{"formula": "InGe3Te", "sg": "P63mc", "xc": "r2SCAN+rVV10", "density ρ [g/cm³]": 5.56, "decomposition energy (negative if stable) [meV atom⁻¹]": 33, "cohesive energy per atom [eV atom⁻¹]": 3.61}
{"formula": "tetragonal Sr₂InBi₄", "sg": "P4̄m2, No. 115", "xc": "r2SCAN+rVV10", "average volume per atom [Å³ per atom]": 35}
{"formula": "cubic Ta₆PdAu", "sg": "Pm3̄, No. 200", "xc": "r2SCAN", "reflectance at 450 nm [%]": 61, "reflectance at 550 nm [%]": 63, "reflectance at 633 nm [%]": 62, "reflectance at 650 nm [%]": 62}
{"formula": "cubic Sr₆SnSiNF", "sg": "F4̄3m, No. 216", "xc": "PBEsol", "computed band gap E_g [eV]": 0.0}
{"formula": "Pt4Co4Al", "sg": "I4/mmm", "xc": "LDA", "c13 [GPa]": 199.0, "c33 [GPa]": 342.1, "c44 [GPa]": 160.1, "largest single-site spin moment (m_max) [Bohr magnetons]": 1.581, "E_MCA (positive: easy axis, negative: easy plane) [meV atom⁻¹]": 0.332, "magnetocrystalline anisotropy energy density (positive for an easy axis) [MJ/m³]": 4.232}
{"formula": "orthorhombic AlN (aluminum nitride)", "sg": "Pmn2₁, No. 31", "experiment": "AlN (F-43m): smallest direct gap = 5.93 eV (film, spectroscopic ellipsometry)", "xc": "HSE06", "computed smallest valence-to-conduction band separation at the same k-point [eV]": 5.35}
{"formula": "wurtzite gallium nitride", "sg": "P6₃mc, No. 186", "case": "complex formed by O replacing N and Si replacing Ga", "xc": "HSE06", "binding energy of the complex for p-type limit, E_F = E_v (> 0 is attractive) [eV]": -0.76, "binding energy of the complex for E_F = E_v + E_g/2 (> 0 is attractive) [eV]": -0.76, "binding energy of the complex for n-type limit, E_F = E_c (> 0 is attractive) [eV]": -0.68, "binding energy of the complex for neutral defects (> 0 is attractive) [eV]": -0.68}
{"formula": "LiVO3", "sg": "R3c", "xc": "r2SCAN", "modulus of elasticity in shear [GPa]": 46, "modulus of elasticity [GPa]": 121}
{"formula": "triclinic Hf₇TiO₁₆", "sg": "P1̄, No. 2", "xc": "r2SCAN", "single-crystal elastic constant C45 [GPa]": 3.4, "single-crystal elastic constant C46 [GPa]": -10.7, "single-crystal elastic constant C56 [GPa]": 17.7}
{"formula": "monoclinic TaNb₅Te₁₂", "sg": "C2/m, No. 12", "xc": "r2SCAN+rVV10", "total spin moment M_spin with spin–orbit coupling (SOC) [μB per formula unit]": 0.17}
{"formula": "potassium graphite (KC₈)", "experiment": "plasma energy = 5.8 eV (unscreened, graphite intercalation compound, EELS)", "xc": "r2SCAN", "Drude plasma frequency [eV]": 4.2, "rms Fermi velocity √⟨v_F²⟩ [×10⁶ m/s]": 0.63, "logarithmic average phonon frequency ω_log [meV]": 66, "Allen–Dynes root-mean-square phonon frequency ω_2 [meV]": 120, "EPC constant λ × second moment of the phonon energy ⟨ω²⟩ [meV²]": 6600, "median phonon energy weighted by α²F(ω)/ω [meV]": 120}
{"formula": "orthorhombic Rb₂AgP", "sg": "Cmcm, No. 63", "xc": "revPBE0", "computed smallest direct gap [eV]": 2.490}
{"formula": "orthorhombic La₆Si₇Br₃", "sg": "Pmmn, No. 59", "xc": "r2SCAN", "DOS at the Fermi level [per eV per atom]": 0.25}
{"formula": "monoclinic Ti₆P₂O", "sg": "C2/m, No. 12", "xc": "r2SCAN", "remark": "metallic, and in good metals electrons carry most of the heat", "bulk modulus divided by modulus of rigidity": 1.76, "P-wave velocity V_P [km/s]": 7.81, "sound velocity v_T (shear mode) [km/s]": 4.44, "mean acoustic wave velocity [km/s]": 4.94, "Debye temperature [K]": 613, "minimum lattice thermal conductivity [W/mK]": 1.6}
{"formula": "HoPt", "sg": "Pnma", "xc": "r2SCAN", "imaginary dielectric function ε_2 (interband only) at 3 eV": 15, "imaginary dielectric function ε_2 (interband only) at 5 eV": 8.4}
{"formula": "monoclinic RbAuGeSe₃", "sg": "C2/m, No. 12", "xc": "HSE06", "computed smallest valence-to-conduction band separation at the same k-point [eV]": 1.82, "computed E_g (with SOC) [eV]": 1.67, "computed minimum direct band gap with spin-orbit coupling [eV]": 1.79}